Computed values

We ran SevenNet-0 (machine-learned potential) on Au$_{2}$AsPO$_{8}$ (C2) and found that its mean atomic volume is 15.8 Å³/atom.
When Ga$_{3}$Cu$_{3}$SeS$_{5}$ (P31m) is calculated with PBEsol, the mean atomic volume is 17.1 Å³/atom.
We ran r2SCAN on NdNiSn (Pnma) and found that its mean atomic volume is 21.7 Å³/atom. Experiment gives NdNiSn (Pnma) a volume of 21.29 Å³/atom (diffraction).
When HfCuNi3Zn (R3m) is calculated with HSE06, the mean atomic volume is 12.9 Å³/atom.
We ran PBEsol on TiNbRu$_{2}$ (P4/mmm) and found that its mean atomic volume is 14.8 Å³/atom.
When YZrPd$_{2}$ (Amm2) is calculated with HISS, the mean atomic volume is 20.5 Å³/atom.
We ran r2SCAN on Rb3K3Hg3Te2Se (Imm2) (at 3 GPa) and found that its mean atomic volume is 31.8 Å³/atom.
We ran r²SCAN+D3(BJ) on ZrGeO4 (P4/nbm) (-1% biaxial strain in the (001) plane) and found that its mean atomic volume is 10.1 Å³/atom. As measured, unstrained ZrGeO4 (I41/a) has a volume of 10.41 Å³/atom (diffraction).
When Co$_{2}$NiAl (P4/mmm) (-3% axial strain in the [110] direction) is calculated with LDA, the mean atomic volume is 10.4 Å³/atom.
We ran LDA on PtSe (P4$_{2}$/mmc) and found that its mean atomic volume is 20.8 Å³/atom.
We ran r²SCAN+rVV10 on Cs$_{4}$SBrF (P2$_{1}$/m) and found that its mean atomic volume is 40.7 Å³/atom.
We ran r²SCAN+rVV10 on dimorphite (As$_{4}$S$_{3}$) and found that its mean atomic volume is 26.1 Å³/atom. Experiment gives it a volume of 26.08 Å³/atom (diffraction).
We ran r²SCAN+U on Mn3Pa2O8 (C2/m) and found that its mean atomic volume is 13.3 Å³/atom.
When Pt$_{9}$ZnIn$_{2}$ (P4/mmm) is calculated with r2SCAN, the mean atomic volume is 15.7 Å³/atom.
We ran r²SCAN+rVV10 on Cs3ErO3 (C2/m) and found that its mean atomic volume is 25.9 Å³/atom.
We ran r2SCAN on BiIrTe (P213) and found that its mean atomic volume is 23.6 Å³/atom.
When In2AlP2As (P3m1) (+1% biaxial strain in the (0001) plane) is calculated with PBEsol, the mean atomic volume is 24.9 Å³/atom.
We ran r2SCAN on CrPd$_{15}$In$_{4}$ (P4/mmm) and found that its mean atomic volume is 15.7 Å³/atom.
We ran PET-OMat-S (machine-learned potential) on BaRuAs (P4/nmm) (+2% biaxial strain parallel to (001)) and found that its mean atomic volume is 30.4 Å³/atom.
When HfTiCu3 (P4/nmm) is calculated with r2SCAN, the mean atomic volume is 14.6 Å³/atom.
When C$_{13}$H$_{10}$O$_{4}$ (P$\bar{1}$) is calculated with r²SCAN+rVV10, the mean atomic volume is 9.3 Å³/atom.
We ran r2SCAN on MgAg2Ga4 (Imm2) and found that its mean atomic volume is 18.6 Å³/atom.
When LiGaGeSeS$_{3}$ (P1) is calculated with PET-OMat-S+D3(BJ) (machine-learned potential), the mean atomic volume is 21.9 Å³/atom.
We ran MS0 on cubic InN (-1.2% axial strain in the [111] direction) and found that its mean atomic volume is 15.7 Å³/atom. When unstrained InN (P63mc) is measured, the volume is 15.39 Å³/atom (diffraction).
When Rb$_{2}$ZrSe$_{3}$ (Cmcm) is calculated with r²SCAN+rVV10, the mean atomic volume is 33.9 Å³/atom.
We ran r2SCAN on Ni3In (I4/mmm) and found that its mean atomic volume is 12.6 Å³/atom.
We ran MACE-MPA-0 (machine-learned potential) on ordered CdS$_{0.2}$Te$_{0.8}$ (Imm2) and found that its mean atomic volume is 34.3 Å³/atom.
We ran WC on Mg2Hg3SSe4 (Cm) and found that its mean atomic volume is 27.1 Å³/atom.
When ReFe$_{2}$Si$_{3}$ (Cmmm) is calculated with PBEsol, the mean atomic volume is 14.0 Å³/atom.
We ran r2SCAN on LiPuZrS4 (Imma) and found that its mean atomic volume is 24.1 Å³/atom.
When MgScVS$_{4}$ (Imma) is calculated with r2SCAN, the mean atomic volume is 20.4 Å³/atom.
When Ag8SiS6 (Pna21) is calculated with revTPSS (remark: it relaxed far from the starting structure), the mean atomic volume is 19.0 Å³/atom. In the lab, Ag8SiS6 (Pna21) shows a volume of 19.59 Å³/atom (diffraction).